Computed values

When wurtzite boron phosphide (P63mc, No. 186) is calculated with LDA, the volume is 11.3 Å³/atom. Experiment gives BP (F-43m) a volume of 11.68 Å³/atom (diffraction). We ran PET-OMat-S (machine-learned potential) on Al4PAs3 (R3m) and found that its bulk modulus is 71 GPa. We ran r2SCAN+rVV10 on ordered Cs0.5Li0.5Cl (P4/nmm, No. 129) and found that its change of the mean refractive index with pressure is 20.94 10⁻³ per GPa, its largest stress-optic coefficient is 18.5 per TPa, its largest acousto-optic figure of merit for longitudinal sound is 14.34 10⁻¹⁵ s³/kg and its largest Brillouin figure n⁷p²/ρv is 201.7 10⁻⁹ m² s/kg. When tetragonal PbTiO3 (P4mm) (at 5 GPa) is calculated with PBEsol (remark: doubtful), the mean electron mass is 0.71 m_e. When Nd3Gd(BO3)4 (P1) is calculated with r2SCAN, the density is 5.76 g/cm³ and the energy above competing phases is 12 meV/atom. When B2AsP (P-4m2, No. 115) is calculated with r2SCAN, the density is 4.19 g/cm³, the energy above competing phases is 31 meV/atom and the cohesive energy is 4.94 eV/atom. We ran r2SCAN+D3(BJ) on Ga2Al2SnO8 (C2/m, No. 12) and found that its calculated smallest direct gap is 3.754 eV. We ran Boltzmann equation in r2SCAN on K2Mg3AgSb3 (P-6, No. 174) (temperature: 300) and found that its mean width of the phonons, as a share of their frequency, in r2SCAN at 300 K is 12.5 %. We ran r2SCAN on Ni substituting for Co (6-fold site) in nonacobalt octasulfide (I4/mmm, No. 139) (1 out of 18) and found that its substitution energy is 0.23 eV. When V3Re4Si (Im-3m, No. 229) is calculated with linear response in PBEsol, the electron-phonon coupling λ is 0.30. We ran HSE06@PBE on KNaH2O2 (Pm) and found that its calculated band gap is 4.66 eV. When RuOs3Al4 (Im-3m, No. 229) is calculated with PBEsol, the volume is 13.4 Å³/atom.